Simulation summary

We ran r²SCAN+U+rVV10 on TlTiVCl6 (C2/c) and found that its sizes of spin moments (with spin-orbit coupling, Ti) is 0.86 μB and its sizes of spin moments (with spin-orbit coupling, V) is 2.47 μB.

When Mg2Cu3Si (P63/mmc) is calculated with r2SCAN, the phonon energy below which half of the resistivity at 77 K lies is 17 meV.

When a cubic CdSe (111)A/rhombohedral Ga2O3 (0001) stack is calculated with r²SCAN+rVV10, the shortest distance across is 2.40 Å.

When LaCrReO6 (P-31c, No. 163) is calculated with r²SCAN+U shifted to the HSE06 gap, the computed onset above band gap is 0.12 eV, the onset of direct absorption at 10 per μm is 3.03 eV, the direct absorption at 589 nm is 8.0 per μm and the efficiency of an ideal solar cell 0.5 μm thick by direct absorption is 26.0 %.

We ran HSE06 on ordered Al2Ge0.5Si0.5Te (I-4, No. 82) and found that its computed least direct gap is 1.59 eV.

When LiTl3Se2 (C2/m) is calculated with r²SCAN+rVV10, the energy above hull is 35 meV/atom, the cohesive energy is 2.99 eV/atom, the density is 7.42 g/cm³ and the formation energy with spin-orbit coupling is -0.588 eV/atom.

When TiV4Cr (P4/mmm, No. 123) is calculated with r2SCAN, the site moments (Ti) is 0.09 μB.

We ran r²SCAN+rVV10 on a Ta3B2 (111)/CsCl (110) stack (remark: this method failed a lab check: work of separation) and found that its work of separation is 0.84 J/m².

When EuSc3(BO3)4 (C2/c, No. 15) is calculated with r2SCAN, the electron density of states mass is 13 m_e, the effective density of conduction states at 300 K is 1.2e+21 per cm³, the distance to the next conduction band of its spin is 0.00 eV, the distance to the conduction bottom of the other spin is 4.00 eV, the hole mass is 4.1 m_e and the hole density of states mass is 4.0 m_e.

When La4Cu2O (I4/mmm) is calculated with r²SCAN+rVV10, the bulk modulus is 66 GPa.

We ran r2SCAN on BeI2 (Fdd2, No. 43) and found that its volume is 37.8 Å³ per atom. Measurements on BeI2 (Ibam) find a volume of 34.29 Å³/atom (diffraction).

When NbFeAs (Pnma, No. 62) is calculated with r2SCAN, the field gradient Vzz (Nb) is -3.33 ×10²¹ V/m², the field gradient's asymmetry (Nb) is 0.33, the quadrupole coupling size (Nb) is 25.7 MHz, the highest NQR line (Nb) is 4.25 MHz, the field gradient Vzz (Fe) is -2.25 ×10²¹ V/m² and the field gradient's asymmetry (Fe) is 0.51.

When HfVPt6 (P4/mmm, No. 123) is calculated with r2SCAN, the bulk modulus is 248 GPa.

We ran r2SCAN on BaMg2Zn9 (R-3m) and found that its formation energy is -0.16 eV per atom.

When Ba3Sn2 (P43212, No. 96) (at 600 K) is calculated with r2SCAN, the median free path (heat carriers) is 9.6 nm, the median speed (heat carriers) is 1.6 km/s and the median lifetime (heat carriers) is 5.1 ps.

We ran HSE06 with spin–orbit coupling on holes in CuSnSbSe3 (P21/m) and found that its Seebeck coefficient at 600 K (doping 1e+18 per cm³) is 544 μV/K, its Seebeck coefficient at 600 K (doping 1e+19 per cm³) is 389 μV/K, its Seebeck coefficient at 600 K (doping 1e+20 per cm³) is 201 μV/K and its Seebeck coefficient at 600 K (doping 1e+21 per cm³) is 71 μV/K.

We ran r2SCAN on Zr2TaZn (P4/mmm) and found that its wavelength (dip in reflectance) is 620 nm and its reflectance (dip in reflectance) is 47 %.

We ran optB88-vdW on Lu2Sn (P63/mmc) (remark: doubtful: it includes the strain energy of another functional's geometry) and found that its formation energy is -0.46 eV per atom.

We ran r2SCAN on Mn3Pt5 (Cmmm, No. 65) and found that its elastic constant (C44) is 121 GPa, its elastic constant (C55) is 111 GPa and its elastic constant (C66) is 118 GPa.

We ran r²SCANh on Na3Ag2AuS3 (Fddd, No. 70) and found that its electronic permittivity is 4.53, its lowest optical vibration at Γ is 18 cm⁻¹ and its highest vibration at Γ, with the longitudinal shift is 363 cm⁻¹.

When a random substitutional alloy of (YxSc1−x)2O3 (x = 0.75) (Ia-3, No. 206) is calculated with r2SCAN, the mean nearest neighbour distances (Y–O) is 2.27 Å and the mean nearest neighbour distances (Sc–O) is 2.17 Å.

We ran r²SCAN+U on LiCuSbO4 (Imma, No. 74) and found that its mean Bader basin volume (Li) is 3.4 Å³, its mean Bader basin volume (Cu) is 9.6 Å³, its mean Bader basin volume (Sb) is 9.1 Å³ and its mean Bader basin volume (O) is 14.4 Å³.

When ordered NiGa0.5Al0.5 (P4/mmm, No. 123) is calculated with r2SCAN, the formation energy is -0.52 eV per atom.

When KCaI2Br (Cmcm) is calculated with r2SCAN, the volume is 37.8 Å³ per atom.